Simulation summary

crystal, symmetry, case, functional, remark, result, expt.
ZnSiAs2, R3m, -, r2SCAN, "metallic, and in good metals electrons carry most of the heat", ratio of bulk modulus to shear modulus 1.92; vl 5.04 km/s; transverse wave speed cT 2.79 km/s; Debye-averaged speed of sound 3.11 km/s; Debye temp. 332 K; minimum lattice thermal conductivity 0.76 W/m·K, "ZnSiAs2 (I-42d): Debye temperature = 347 K (calorimetric, specific heat)"
Sr5SnS6, C2/m, -, r²SCAN+rVV10, -, shortest Sn–S bond length 2.98 Å; shortest Sr–S bond length 2.98 Å, -
GeMoO4, P2/c, -, r²SCAN+U, -, maximum local moment m_max 1.08 Bohr magnetons; μ_0M_s 0.00 T; E(lowest non-FM order) − E(FM) -119 meV per magnetic atom, -
Ag3BiTe4, C2/m, -, HSE06, without LO-TO splitting, highest Γ-point phonon frequency 170 cm⁻¹, -
Rh2Pt9Cu, P4/mmm, -, r2SCAN, -, principal EFG component Vzz at the Rh site 0.69 ×10²¹ V/m²; (Vxx − Vyy)/Vzz at the Rh site 0.00; principal EFG component Vzz at the Cu site 0.85 ×10²¹ V/m²; (Vxx − Vyy)/Vzz at the Cu site 0.00; Cu quadrupolar coupling constant CQ (absolute value) 4.54 MHz; highest-frequency Cu NQR line 2.27 MHz, -
DyFe6Ga6, Immm, -, r2SCAN, -, mean Bader charge on dysprosium atoms 1.50 e; mean Bader charge on iron atoms -0.09 e; mean Bader charge on gallium atoms -0.16 e, -
IrBH, P4/nmm, (001) surface, r2SCAN, -, surface energy per unit area 0.04 J m-2, -
HfHTeBr, R3m, -, r²SCAN+rVV10, -, Br quadrupolar coupling constant CQ (absolute value) 41.2 MHz; highest-frequency Br NQR line 20.6 MHz, -
Nb3V2C2N3, P3m1, "neutral v_N defect (next to 6 Nb), relative to the pure elements, supercell of 40 atoms", MACE-MPA-0 (machine-learned potential), -, defect formation enthalpy ΔHf 2.64 eV, -
CsSm(CO3)2, C2/c, Hf_Sm defect, r²SCAN with HSE06 band edges, further charges may be stable, number of unpaired electrons outside 4f shells in charge state +1 0.00; number of unpaired electrons outside 4f shells in charge state 0 1, -
SrCaAg2, P4/mmm, -, r2SCAN, -, "color coordinate L* 77; CIELAB a* -5; CIELAB b* (+ yellow, − blue) 1; chroma (C*ab) 5", -
Mg2HfZr9, P4/mmm, -, r2SCAN, -, theoretical electronic band gap 0.00 eV, -
Cu2CdSnS2Se2, P1, -, r2SCAN, doubtful: the gap is so narrow that the bands may be crossed or inverted, theoretical electronic band gap 0.14 eV, -
Tb2Co(SO4)2(TeO3)2, P-1, -, r²SCAN+U, -, "rms vibrational amplitude of O in the a direction at 298 K 0.114 Å; O rms displacement from equilibrium along b, ⟨u_b²⟩^(1/2), at 298 K 0.109 Å; root mean square atomic displacement (O, ∥ c, 298 K) 0.105 Å", -
BeAl2S4, I-42m, -, r²SCAN with spin–orbit coupling, -, spin-orbit splitting energy Δ0 of the valence band 0.076 eV; valence-band spin splitting 0.00 meV; conduction band spin-splitting energy 0.00 meV, -
YAuSe2, R-3m, -, SCAN+rVV10, -, atomic volume 29.7 Å3/atom, -
ScAg3In, Cmcm, -, r2SCAN, -, shear modulus G 24.8 GPa; tensile modulus 68.4 GPa; Poisson's ratio (μ) 0.38; mass density 8.57 g cm⁻³; bulk modulus B 96.1 GPa; universal elastic anisotropy (AU) 13, -
Nd5Bi3(0001), P63/mcm, -, r²SCAN+rVV10, -, surface energy per unit area 1.03 J m-2, -
TiOF2, P4/mmm, -, r2SCAN, -, "hole effective mass mh* in the (001) plane 3.2 m0; m*h,∥c 0.43 m0", -
"an amorphous solid of 25.0% Na2O, 75.0% SiO2 by moles", -, -, r²SCAN+rVV10, a learned potential made the glass; this method failed its lab check; its conductivities tend to be low, Allen-Feldman thermal conductivity at 300 K 0.748 W/m·K; thermal diffusivity α at 300 K 0.384 mm²/s, -
C4F12P2, P-1, -, DD-PBE0, -, theoretical electronic band gap 7.55 eV, -
AlInP2(112) [zincblende (110)] on CaNb2O6(100), -, -, r²SCAN+rVV10 with HSE06 band edges, -, Ev(AlInP2) - Ev(CaNb2O6) 2.08 eV; Ec(AlInP2) - Ec(CaNb2O6) -1.01 eV, -
Cu2Au2Sn, P3m1, -, r2SCAN, -, mass density 12.34 g cm⁻³; ⟨dNN⟩ 2.609 Å; unit cell dimension a 4.324 Å; unit cell dimension c 5.314 Å; average Cu-site bond length (first coordination sphere) 2.651 Å, -
Eu2Zn2O2SeS, P3m1, -, HSE06, -, theoretical Eg (direct) 1.14 eV, -